Calculated properties

Ti2AuC MAX phase, (10-10) surface plane by r2SCAN meta-GGA → γ_surf 1.72 J m-2
Hf4Ta2ReC3N2 [P6_3/mmc], (0001) surface plane by r2SCAN meta-GGA → γ_surf 2.79 J m-2
Heusler Co2VSn by r2SCAN meta-GGA → logarithmic volume derivative of the magnetic moment 0.25, inverse volume compressibility 191 GPa
AgScZrSe4 [Imma] by HSE06 hybrid DFT → theoretical smallest direct gap 0.91 eV, theoretical band gap including spin-orbit coupling 0.82 eV
Ba2SrAs2 [P-3m1] by r2SCAN+rVV10 → basal-plane hole effective mass 2.3 m₀, hole effective mass along c 0.22 m₀
BiNi2InO6 [R3], T/K = 600 by r2SCAN+U → frequency at 50% cumulative lattice thermal conductivity for 100 nm grains 73 cm⁻¹, frequency at 90% cumulative lattice thermal conductivity for 100 nm grains 154 cm⁻¹
Cs2KVCl6 [Fm-3m] by DFT-LDA → spin polarisation in the vicinity of the Fermi level 100 %, maximum local spin moment 1.768 μB
SrRuO3 (SRO) [I4/mcm], under an applied pressure of 4.5 GPa by HSE06 hybrid DFT → theoretical E_g 0.00 eV; vs expt.: SrRuO3 (Pnma) at ambient pressure: band gap = 0 eV (a metal, no gap)
CaBiCr2O6 [Pmn2_1] by r2SCAN+U → G 87.7 GPa, tensile modulus 228 GPa, lateral contraction ratio ν 0.30, density ρ 6.73 g/cm3, inverse volume compressibility 189 GPa, universal anisotropy index (5G_V/G_R + K_V/K_R − 6) 0.10
HfZr [P-6m2] by Eliashberg theory (on r2SCAN's linear response, with PBEsol's spin-orbit correction) → λ⟨ω²⟩ (r2SCAN, with any SOC correction) 95 meV², α²F-weighted log-average phonon energy from r2SCAN, including any correction for SOC 12.3 meV
CoGe4 [P3_121] by r2SCAN meta-GGA → number of electrons in occupied 3d states per Co atom 8.0, E_F-referenced center of mass of the occupied Co 3d partial DOS -2.13 eV, number of electrons in occupied 4s states per Ge atom 1.5, E_F-referenced center of mass of the occupied Ge 4s partial DOS -8.35 eV, number of electrons in occupied 4p states per Ge atom 2.6, E_F-referenced center of mass of the occupied Ge 4p partial DOS -4.19 eV
InAl8 [I4/mmm] by r2SCAN meta-GGA → elastic modulus c11 117 GPa, elastic modulus c12 71.4 GPa, elastic modulus c13 58.6 GPa, elastic modulus c33 133 GPa, elastic modulus c44 29.5 GPa, elastic modulus c66 24.3 GPa
Li5Rh3O8 [P-1] by r2SCAN meta-GGA → E_hull 0.0 meV per atom, cohesive energy per atom 4.49 eV/atom, density ρ 5.40 g/cm3
In3GaO6 [Ia-3], In_Ga, in the growth environment that most promotes this defect by r2SCAN with HSE06 band edges (remark: Its formation energy is below zero at every Fermi level, so either the crystal takes up this defect in bulk, or a competing phase that would limit it isn't listed) → energy of formation for net charge 0 with the electron chemical potential at the VBM -0.27 eV
ZnCo3O4 [I-42m] by r2SCAN+U → E_form -1.34 eV/atom
TiMn2 [P63/mmc] by r2SCAN+DMFT at 600 K with a fixed double counting → magnetic-ion contribution to the states at the poorer edge of the DMFT gap (0 if there is no gap or a wide band sets it) 0.00 %
ε-zinc hydroxide, T/K = 300 by r2SCAN meta-GGA → median mean free path Λ of thermal energy carriers 57 nm, median group velocity v_g of the heat carriers 2.1 km/s, median lifetime of heat-carrying phonons 23 ps
VAl [Cmmm] by HSE06 hybrid DFT → mean density of states in a window of roughly ±0.2 eV centred on E_F 0.348 states/eV per atom, ⟨v_F⟩ 5.501 10⁵ m/s
C8H8B2F4 [P21/c] by r2SCAN+rVV10 shifted to the HSE06 gap → refractive index in the long-wavelength limit 1.71, optical permittivity ε_opt 2.91, real refractive index (589 nm) 1.76, zero-frequency electronic birefringence Δn(0) 0.155, Δn at 589 nm 0.173, Abbe number V_d 18
CdSb2 [Pna2_1] by r2SCAN+rVV10 → ∂E_g/∂p 56.6 meV/GPa, theoretical volume deformation potential of the band gap a_V -2.27 eV, theoretical change in the smallest direct energy gap per unit volumetric strain -2.28 eV, inverse volume compressibility 40.0 GPa
Cs2PbF2At2 [I4/mmm], under an applied pressure of 1.5 GPa by r2SCAN meta-GGA → wavenumber of the lowest-lying optical phonon at the Brillouin zone centre (negative if imaginary) -90.08 cm⁻¹, average high-frequency dielectric constant 4.122, long-wavelength index of refraction (isotropic average) 2.030, optical birefringence (extraordinary minus ordinary) 0.392
tetragonal titanium beryllide by AM05 → aggregate shear modulus 140 GPa, E (polycrystalline average) 307 GPa, Poisson coefficient ν in the isotropic approximation 0.0993, single-crystal elastic constant C11 361 GPa, single-crystal elastic constant C12 -2.8 GPa, single-crystal elastic constant C13 30.6 GPa; vs expt.: shear modulus = 128 GPa (D2b), Young's modulus = 282 GPa (D2b), Poisson's ratio = 0.099 (D2b)
RaS2 [C2/c] by HISS → bulk modulus B 36 GPa
SrPuCl4 [C2/c] by r2SCAN+U → μ_0M_s 0.42 T
KCaBe2(BO3)2F [P-31c], p-type conduction by HSE06 with spin–orbit coupling → Seebeck coefficient α for a doping density of 1e+18/cm³ at 900 K 844 μV/K, Seebeck coefficient α for a doping density of 1e+19/cm³ at 900 K 645 μV/K, Seebeck coefficient α for a doping density of 1e+20/cm³ at 900 K 447 μV/K, Seebeck coefficient α for a doping density of 1e+21/cm³ at 900 K 249 μV/K
Li2NiCuO4 [P2/m], Ag_Ni, 1 out of 4 by BLYP → mean density of states in a window of roughly ±0.4 eV centred on E_F 0.236 states/eV per atom
InTi4N5 [R-3m] by r2SCAN meta-GGA → V/N 11.0 Å³/atom
KNaMnO2 [Cccm] by r2SCAN+U → elastic modulus c11 106 GPa, elastic modulus c12 27.7 GPa, elastic modulus c13 48.5 GPa, elastic modulus c22 69.9 GPa, elastic modulus c23 50.0 GPa, elastic modulus c33 113 GPa
KTl2F7 [Cmmm] by r2SCAN shifted to the HSE06 gap → refractive index along the a axis at 589 nm 1.61, refractive index n_b at 589 nm 1.61, index of refraction along c at a wavelength of 589 nm 1.58
Ac4ThP5 [I4/m] by r2SCAN+rVV10 → density of states at the Fermi energy including spin-orbit interaction 0.23 per eV per atom
VPd2 [Immm] by r2SCAN meta-GGA → one-dimensional rms displacement of V atoms at 0 K 0.043 angstrom, one-dimensional rms displacement of Pd atoms at 0 K 0.034 angstrom
ErAuSn (110) covered by ZrSi2 (010) by r2SCAN+rVV10 → shortest distance across the interface 2.47 angstrom, interface dipole potential 1.47 eV